Electron affinity
- nitrogen: no stable anion
- oxygen: 141 kJ/mol
- fluorine: 328 kJ/mol
- neon: no stable anion